Simulation summary

MnB2S4O16 (space group P21/c) by r2SCAN+U => vibrational entropy S_vib at T = 50 K 37 J/(mol K), vibrational entropy S_vib at T = 100 K 104 J/(mol K), vibrational entropy S_vib at T = 200 K 237 J/(mol K), vibrational entropy S_vib at T = 298 K 352 J/(mol K), vibrational entropy S_vib at T = 600 K 635 J/(mol K), vibrational entropy S_vib at T = 1000 K 892 J/(mol K)
laurite (ruthenium disulfide) (RuS2) by DFT-r2SCAN => vibrational entropy S_vib at T = 50 K 1.2 J/(mol K), vibrational entropy S_vib at T = 100 K 9.3 J/(mol K), vibrational entropy S_vib at T = 200 K 34.5 J/(mol K), vibrational entropy S_vib at T = 298 K 57.0 J/(mol K), vibrational entropy S_vib at T = 600 K 104.4 J/(mol K), vibrational entropy S_vib at T = 1000 K 141.3 J/(mol K); vs experiment: standard entropy 56.04 J/(mol K) (powder, 298.15 K, adiabatic calorimetry)